rhombohedral Fe$_2$(SeO$_4$)$_3$ (R$\bar{3}$); r2SCAN+U; volume 14.3 Å³ per atom
triclinic Sc$_3$MoMn$_8$ (P1); DFT (r2SCAN); volume 16.0 Å³ per atom
tetragonal PdCuAgAu (P4mm); DFT (r2SCAN); volume 15.3 Å³ per atom
Cl (Cmce), at 8 GPa; r2SCAN+D3(BJ); volume 19.6 Å³ per atom [measured: Cl (Cmce) at ambient pressure: volume = 27.89 Å³/atom (55 K, diffraction)]
LaYPt4Ga4 (P4/nmm), 2 + 2 superlattice; DFT-PBEsol; volume 18.5 Å³ per atom
orthorhombic YPdGa (Pnma); DFT-PBEsol; volume 19.1 Å³ per atom
trigonal La$_3$Ga$_5$TaO$_{14}$ (P321); DFT (r2SCAN); volume 13.4 Å³ per atom
PdPt5Ag2 (Immm), +0.8% uniaxial strain along [001]; DFT (r2SCAN); volume 15.6 Å³ per atom
F8SeSi (P1); r2SCAN+rVV10; volume 13.9 Å³ per atom
Pd4Cu2S (P4/mmm); DFT (r2SCAN); volume 14.3 Å³ per atom
tetragonal Ti$_2$FeAuCo$_2$Al$_2$ (P$\bar{4}$m2); DFT-PBEsol (remark: not the ground state); volume 13.0 Å³ per atom
tetragonal NiCuTe (P4/nmm); r2SCAN+rVV10; volume 15.7 Å³ per atom